Calculated properties

Al3Zn2La (C2/m) by DFT-r2SCAN → electric field gradient (EFG) Vzz at lanthanum nuclei 2.08 ×10²¹ V/m², EFG asymmetry (La) 0.94, absolute value of the nuclear quadrupole coupling constant of lanthanum 10.4 MHz, position of the highest-frequency peak in the lanthanum NQR spectrum 2.01 MHz
La2AgRbBr8 (P2/m) by DFT-HSE06 → calculated E_gap 3.82 eV
(112)-oriented TcMo2Ge surface (P4_2/mmc) by DFT-PBEsol → surface formation energy 2.54 J/m2
Cu3NbTe2Se2 (Cmm2) by DFT-HSE06 → calculated E_gap 1.60 eV
Ta3HfC4 (Pm-3m) by DFT-r2SCAN → wavelength of the reflectance dip 450 nm, minimum reflectance of the dip 26 %
Zr4AlC3 (P63/mmc) by DFT-r2SCAN → enthalpy of formation -0.89 eV atom⁻¹
SmRh(110)/hexagonal GaN(10-10) interface by r2SCAN+rVV10 (remark: this method failed a lab check: work of separation) → interface separation energy 2.17 J/m2
Ca2Pd4GeSi3 (P-4m2) by DFT-r2SCAN → bare Drude plasma energy 5.44 eV, minimum Drude plasma frequency over polarization directions 3.84 eV, lowest plasmon excitation energy 14.73 eV, plasmonic figure of merit −ε′/ε″ at 633 nm 1.2, solar-weighted absorptance of an optically thick sample 30 %, VLT (10 nm film) 41 %
corundum-type Ga2O3 by DFT-r2SCAN → electron–LO-phonon coupling constant αe 1.18, electron polaron stabilization energy 96 meV, polaron mass for electrons 0.32 m₀, Fröhlich coupling constant α for holes 3.42, hole polaron binding energy 287 meV, mean LO phonon frequency ωLO 80 meV
ZnFeO(BO3) (Pmc21) by r2SCAN+U shifted to the HSE06 gap → optical absorption edge at 1 μm⁻¹ (direct transitions only) 3.23 eV, calculated absorption edge offset above Eg 0.13 eV, optical absorption edge at 10 μm⁻¹ (direct transitions only) 3.52 eV, 589 nm absorption coefficient due to k-conserving transitions 0.00 per μm, ideal solar cell efficiency η (thickness L = 0.5 μm, direct absorption) 2.4 %
Y13Lu3O24 (C2) by DFT-r2SCAN → largest thickness-shear coupling k² 0.0 %, maximum clamped-film piezoelectric constant e31,f 0.03 C m⁻², highest figure of merit for piezoelectric energy harvesting 0.01 GPa
ZnCd2S2Te (P3m1) by Stillinger-Weber (force field) → frequency of the lowest Γ-point optical mode (negative values denote imaginary frequencies) 61.77 cm-1
GaPSeS3 (P1), selenium-on-gallium antisite by r2SCAN with HSE06 band edges → zero-phonon line for electron capture in charge state 0 1.63 eV, lattice reorganization energy λ (e⁻ capture, initial q = 0) 0.59 eV, mean energy of the phonons coupled to electron capture by a center of charge 0 35 meV, classical ΔEb for nonradiative electron capture at charge 0 0.47 eV, emission peak energy for radiative electron capture in charge state 0 1.05 eV, luminescence band width at room temperature for capture of an electron by the defect with charge 0 0.44 eV
melt-quenched amorphous 54HfO2–46ZrO2 (mol%) by r2SCAN+rVV10 (remark: a learned potential made the glass) → specific heat capacity in the harmonic approximation at 500 K 0.393 J/(g K), specific heat capacity in the harmonic approximation at 600 K 0.405 J/(g K)
CuCo3TiTa (R3m) by DFT-HSE06 → calculated E_gap 0.00 eV
CsCO2N6 (P2_1/c) by DFT-HSE06 → calculated E_gap 4.50 eV
BiY3O7 (P-1), yttrium-on-bismuth antisite, Wyckoff 1b, (x, y, z) = (0, 0, 0.5) by DD-RSH-CAM (remark: further charges may be stable) → (1-/2-) charge transition level above the VBM 1.83 eV, (1-/2-) charge transition level below the CBM 2.37 eV
NaCaRuCl6 (P-31c) by r2SCAN+rVV10 → absolute value of the nuclear quadrupole coupling constant of calcium 1.37 MHz, position of the highest-frequency peak in the calcium NQR spectrum 0.293 MHz, electric field gradient (EFG) Vzz at ruthenium nuclei 17.9 ×10²¹ V/m², EFG asymmetry (Ru) 0.02, absolute value of the nuclear quadrupole coupling constant of ruthenium 199 MHz, position of the highest-frequency peak in the ruthenium NQR spectrum 59.8 MHz
ThSe (Fm-3m) by r2SCAN+rVV10 → DOS at EF 0.71 per eV per atom
Fr2NaEuCl6 (Fm-3m) by r2SCAN+rVV10 → atomic volume 31.3 A^3/atom
Al2BaSe2Te2 (Cccm), uniaxially strained by -1% along [100] by r2SCAN+D4+SOC → atomic volume 32.3 A^3/atom
FeKS2 (C2/m) by DFT-r2SCAN → max. atomic moment 3.24 Bohr magnetons, magnetisation μ0M 0.00 T, energy advantage of parallel spin alignment over the best alternative arrangement -560 meV per magnetic atom; vs lab value: FeKS2 (C2/c): ordered moment = 2.43 μB (powder, for Fe, neutron diffraction)
InPb2Br5 (P2_1/c) by r2SCAN shifted to the HSE06 gap+SOC → n(0) 2.46, high-frequency relative permittivity 6.06, index of refraction n for 589 nm light 2.69, Δn(λ → ∞) 0.055, Δn(589 nm) 0.085, optical absorption edge at 1 μm⁻¹ (direct transitions only) 2.68 eV
TiU2Na3N6 (C2/m) by DFT-r2SCAN → maximum sphere-projected spin moment 0.44 Bohr magnetons
Al11PtSr (C2/m) by DFT-r2SCAN → ρλ along the worst axis 17.2 ×10⁻¹⁶ Ω m²
Fe4OF6 (P4_2/nmc) by r2SCAN+U shifted to the HSE06 gap → optical absorption edge at 1 μm⁻¹ (direct transitions only) 3.82 eV, calculated absorption edge offset above Eg 0.71 eV, optical absorption edge at 10 μm⁻¹ (direct transitions only) 5.21 eV, 589 nm absorption coefficient due to k-conserving transitions 0.00 per μm, ideal solar cell efficiency η (thickness L = 0.5 μm, direct absorption) 0.4 %
amorphous Fe40Ni39Hf11B10 by DFT-r2SCAN (remark: a learned potential made the glass) → specific heat capacity in the harmonic approximation at 100 K 0.202 J/(g K), specific heat capacity in the harmonic approximation at 150 K 0.269 J/(g K), specific heat capacity in the harmonic approximation at 200 K 0.305 J/(g K), specific heat capacity in the harmonic approximation at 250 K 0.327 J/(g K), specific heat capacity in the harmonic approximation at room temperature 0.340 J/(g K), specific heat capacity in the harmonic approximation at 400 K 0.355 J/(g K)
La8Mg3 (C2/m) by DFT-r2SCAN → atomic volume 34.6 A^3/atom
OsCrAcO6 (P312) by r2SCAN+U → number of electrons in occupied 3d states per Cr atom 4.0, Cr 3d-band center vs. EF (occupied states) -2.81 eV, number of electrons in occupied 6d states per Ac atom 0.9, Ac 6d-band center vs. EF (occupied states) -4.54 eV, number of electrons in occupied 5f states per Ac atom 0.4, Ac 5f-band center vs. EF (occupied states) -3.92 eV
Au2O(SeO3)2 (Pba2), interstitial O, in equilibrium with the phases into which the crystal would decompose by r2SCAN+rVV10 with HSE06 band edges (remark: further charges may be stable) → formation energy for EF in the middle of the band gap 1.15 eV
ReLiO2F4 (P-42_1m), hole carriers by HSE06+SOC (remark: The holes are so heavy that they may hop rather than move in bands, which the calculation assumes) → thermopower S with 1e+18 carriers/cm³ at 600 K 858 μV/K, thermopower S with 1e+19 carriers/cm³ at 600 K 659 μV/K, thermopower S with 1e+20 carriers/cm³ at 600 K 460 μV/K, thermopower S with 1e+21 carriers/cm³ at 600 K 258 μV/K
Zr3AuAl3 (Cmcm) by DFT-r2SCAN → elastic tensor component C11 146 GPa, elastic tensor component C12 95.0 GPa, elastic tensor component C13 117 GPa, elastic tensor component C22 232 GPa, elastic tensor component C23 39.6 GPa, elastic tensor component C33 209 GPa